First-principles data

Task: estimate the the Hubbard-I limit (on PBEsol, with multiplets scaled to measurement) result for tetragonal europium tantalum tungsten oxide (EuTaWO₆) [P4mm, tetragonal].
Answer: f-ion valence in the Hubbard-I approximation 2

Q: What does the Hubbard-I limit (on PBEsol, with multiplets scaled to measurement) give for rock-salt ErBi?
A: The f-ion valence in the Hubbard-I approximation is 3 and the VB → f electron transfer energy in the Hubbard-I limit is 2.7 eV.